{"compound": "AlHfC2", "space_group": "P-6m2", "method": "DFT-PBE", "formation energy [eV/atom]": -0.01}
{"compound": "L12 Cu3Pd", "space_group": "#221", "method": "WC", "remark": "doubtful", "mean Fermi velocity [10⁵ m/s]": 6.912}
{"compound": "2H-S2Ta", "space_group": "#194", "method": "vdW-DF3-opt2", "volume [Å³/atom]": 18.9, "observed": "volume 19.18 Å³/atom (diffraction)"}
{"compound": "InLa2Rh2", "space_group": "#127", "method": "DFT (r2SCAN)", "density [g/cm³]": 8.50, "cohesive energy [eV/atom]": 5.01, "states at Fermi level [per eV per atom]": 0.56}
{"compound": "Cs2Pt3Se4", "space_group": "#69", "method": "HSEsol", "formation energy [eV/atom]": -0.89}
{"compound": "AlBaGa", "space_group": "#187", "method": "DFT-PBEsol", "formation energy [eV/atom]": -0.35}
{"compound": "BaSr6Pd", "space_group": "I4/m", "method": "DFT (r2SCAN)", "density [g/cm³]": 3.26, "cohesive energy [eV/atom]": 2.25, "states at Fermi level [per eV per atom]": 0.88}
{"compound": "MgCdSe2", "space_group": "P3m1", "method": "DFT-PBEsol", "calculated smallest direct gap [eV]": 1.195}
{"compound": "KRh2Sb2", "space_group": "#139", "method": "r²SCAN+rVV10", "formation energy [eV/atom]": -0.53}
{"compound": "Ba4Bi3", "space_group": "#220", "method": "a learned potential, quasi-harmonic to first order, on a structure that the potential relaxed and DFT didn't", "mean linear thermal expansion at 300 K by a learned potential [10⁻⁶/K]": 17.9, "mean Grüneisen parameter at 300 K by a learned potential": 1.57, "thermal pressure coefficient at 300 K by a learned potential [MPa/K]": 1.54, "thermal expansion along a at 300 K by a learned potential [10⁻⁶/K]": 17.9, "thermal expansion along b at 300 K by a learned potential [10⁻⁶/K]": 17.9, "thermal expansion along c at 300 K by a learned potential [10⁻⁶/K]": 17.9}
{"compound": "AuCs2F", "space_group": "#47", "method": "r²SCAN+rVV10", "calculated least direct gap [eV]": 2.03}
{"compound": "Cu2GaITe2", "space_group": "#119", "method": "r²SCAN+rVV10", "magnetic moment [μB/atom]": 0.00}
{"compound": "N2SrTi", "space_group": "#129", "method": "DFT (r2SCAN)", "electronic permittivity": 7.24, "lowest optical vibration [cm⁻¹]": 113, "highest vibration at Γ, with the longitudinal shift [cm⁻¹]": 848, "frequency of Sr in step with its own copies [cm⁻¹]": 129}
{"compound": "Se2TaTl", "space_group": "#194", "method": "DFT (r2SCAN)", "density [g/cm³]": 9.68, "cohesive energy [eV/atom]": 4.55, "states at Fermi level [per eV per atom]": 0.42}
{"compound": "FHHgO", "space_group": "#19", "method": "r²SCAN+D4", "volume [Å³/atom]": 12.6, "observed": "volume 12.59 Å³/atom (diffraction)"}
{"compound": "BeS3Zn2", "space_group": "#156", "method": "B3LYP", "calculated band gap [eV]": 4.51}